Computed values

## BaSi7P10 in P1
r2SCAN results
dE_g/dP: -48.1 meV/GPa
calculated band-gap deformation potential dE_g/d ln V: 2.83 eV
calculated derivative of the smallest direct gap with respect to ln V: 3.08 eV
B: 58.9 GPa

## Zn4PdSc5 in P4/mmm
PET-OMAD-S (machine-learned potential) results
minimum optical phonon frequency ω_min at the Γ point (imaginary modes negative): 64.80 cm-1

## Sn2ZrSe6 in P-3m1
r2SCAN+rVV10 results
volume per atom: 26 Å³ per atom

## Cs2PbS2O8 in R-3m
r2SCAN results
energy separation between the two highest valence bands: 0.30 eV

## Nb2Se2S in P21/m
r2SCAN results
D_calc: 6.36 g/cm^3
energy relative to competing phases: 94 meV per atom
cohesive energy: 5.22 eV atom⁻¹
DOS(EF): 0.41 per eV per atom

## InBi3Se6 in R3m
r2SCAN + spin-orbit coupling results
remark: The undoped crystal's own electrons and holes change the coefficient by 10 μV/K or more up to 10¹⁸ per cm³ at 300 K, up to 10¹⁹ at 600 K and up to 10²⁰ at 900 K, and the second set's often at heavier doping and lower temperature too. Those values, of which some even have their sign reversed, hang on the gap, and on giving electrons and holes the same relaxation time. r2SCAN usually makes a gap too narrow. HSE06 gives these bands a gap of 0.29 eV
intrinsic a-axis thermopower at 300 K: -188 uV/K
intrinsic a-axis thermopower at 600 K: -150 uV/K
intrinsic a-axis thermopower at 900 K: -128 uV/K

## CaBaS2 in R-3m
AFQMC results
cohesive energy: 4.849 eV atom⁻¹

## Bi3O4Cl in C2/c
HSE06 results
volume per atom: 19 Å³ per atom
experiment: volume 18.66 Å³/atom (293 K, diffraction)

## Ca3Sr2P4 in P21/c, hole-type charge carriers
HSE06 + spin-orbit coupling results
peak relaxation-time-normalized power factor at 300 K: 16 ×10¹⁰ W/(m K² s)
peak relaxation-time-normalized power factor at 600 K: 33 ×10¹⁰ W/(m K² s)
peak relaxation-time-normalized power factor at 900 K: 39 ×10¹⁰ W/(m K² s)

## Pr2MoB2O9 in P-1, Zr on Pr's site, site 2i at 0.34 0.29 0.95
r2SCAN with HSE06 band edges results
remark: further charges may be stable
N_unpaired (excluding 4f, q = +1): 0.00
N_unpaired (excluding 4f, q = 0): 1

## cubic AlAs, under biaxial strain of +2% in the (111) plane, other dimensions fixed
PBEsol results
minimum optical phonon frequency ω_min at the Γ point (imaginary modes negative): 335.4 cm-1
mean clamped-ion dielectric constant: 9.844
mean long-wavelength refractive index: 3.138
optical birefringence (extraordinary minus ordinary): -0.029
experiment: unstrained AlAs (F-43m): refractive index 2.97 (at 900 nm); unstrained AlAs (zincblende, F-43m): electronic permittivity 8.18

## AlLaLiSbO6 in P312
r2SCAN results
shear modulus G: 68 GPa
elastic modulus: 180 GPa

## SnNiO3 in R-3
r2SCAN+U results
effective hole mass parallel to the ab plane: 4.4 m0

## Al12Ga12Os7 in Pm-3, (211) surface plane
r2SCAN results
remark: perhaps lowered by a distortion
specific surface energy: 1.4 J m⁻²

## KYO2 in R-3m, holes
HSE06 + spin-orbit coupling results
Seebeck coefficient (1e+18 cm⁻³ doping, 600 K): 845 uV/K
Seebeck coefficient (1e+19 cm⁻³ doping, 600 K): 647 uV/K
Seebeck coefficient (1e+20 cm⁻³ doping, 600 K): 450 uV/K
Seebeck coefficient (1e+21 cm⁻³ doping, 600 K): 260 uV/K

## GaNi14Mn in Amm2
r2SCAN results
nearest-neighbour Ni–Ga distance: 2.46 angstrom
nearest-neighbour Ni–Ni distance: 2.46 angstrom
nearest-neighbour Mn–Ni distance: 2.48 angstrom

## In2Ag2Te3S in C2, absolute temperature 300 K
r2SCAN+rVV10 results
phononic part of the thermal conductivity: 0.83 W/m·K
isotope-pure lattice thermal conductivity (LTC): 0.84 W/m·K
κ_lat (grain size 100 nm): 0.59 W/m·K
lattice thermal diffusivity αL: 0.64 mm²/s
isochoric heat capacity Cv: 1.30 MJ/(m³ K)
heat-capacity-weighted anharmonic linewidth-to-frequency ratio in percent: 5.7

## HgK2O2 in I4/mmm, absolute temperature 300 K
r2SCAN results
force from third-order IFCs as % of that from second-order IFCs at classical thermal displacements: 23
percent 4-phonon contribution to τ⁻¹ of heat-carrying phonons: 14
off-diagonal contribution to lattice thermal conductivity in percent: 4

## Mg2SeTe in R-3m, (11-20) surface plane, film thickness 10.0 Å
MS0 results
conduction band minimum below the vacuum level: 3.9 eV

## Sn2Ni4Sc3Si2 in Immm
r2SCAN results
density of states at the Fermi energy: 0.43 per eV per atom

## Mg2Mo3O8 in P63mc, interstitial H
r2SCAN with HSE06 band edges results
(1+/0) level relative to the valence band maximum: 1.73 eV
donor ionization energy (1+/0): 1.25 eV
acceptor ionization energy (0/1-): 2.64 eV
(0/1-) level's depth below the conduction band minimum: 0.35 eV

## AcH(CN2) in P21/m
HSE06 results
calculated VBM–CBM gap: 4.6 eV

## Sn4ZnPt5Pd4Lu5 in I-4
r2SCAN results
volume per atom: 19 Å³ per atom

## Mo4La3O16F in P-1, Mg_La center, 2i Wyckoff site with reduced coordinates (0.22, 0.72, 0.38)
r2SCAN with HSE06 band edges results
remark: further charges may be stable
E_ZPL (electron capture, initial charge 0): 3.82 eV
relaxation energy for electron capture in charge state 0: 1.45 eV
average phonon energy for electron capture in charge state 0: 64 meV
classical barrier for electron capture by multiphonon emission at a center of charge 0: 0.97 eV
photoluminescence peak energy for radiative recombination of a conduction-band electron with the defect in charge state 0: 2.37 eV
full width at half maximum of the emission band at 300 K for electron capture at charge 0: 0.78 eV